Crystal & Space group & Case & observed & Functional & Volume [Å³/atom] \\
\hline
zinc-blende ZnS & F-43m & -2% biaxial strain in the (001) plane & unstrained ZnS (F-43m): volume 19.09 Å³/atom (diffraction) & PBE & 20 \\
Mg2Pt4Si & P4/mmm & - & - & r2SCAN & 16 \\
YRh$_2$P$_2$ & I4/mmm, No. 139 & - & - & r2SCAN & 15 \\
Sr$_2$LaP$_2$ & P-3m1, No. 164 & - & - & optB86b-vdW & 35 \\
Mg$_4$TiSiO$_8$ & P2$_1$/m, No. 11 & - & - & r²SCANh & 11 \\
Cs$_2$BeS$_2$ & Ibam, No. 72 & - & - & r2SCAN & 30 \\
RbAsF$_6$ & R-3, No. 148 & - & - & r2SCAN & 15 \\
NbPd2 & Immm & - & - & PBEsol & 15 \\
LiZrOsSn & F-43m, No. 216 & - & - & r2SCAN & 17 \\
WC-type NbN & - & +2% uniaxial strain along [1-100] & unstrained NbN (P-6m2): volume 10.44 Å³/atom (diffraction) & PBEsol & 11 \\
wurtzite AlN & - & at 20 GPa & AlN (P63mc) at ambient pressure: volume 10.43 Å³/atom (diffraction) & LDA & 9 \\
KAu2Bi & P4/nmm & - & - & r²SCAN+rVV10 & 28 \\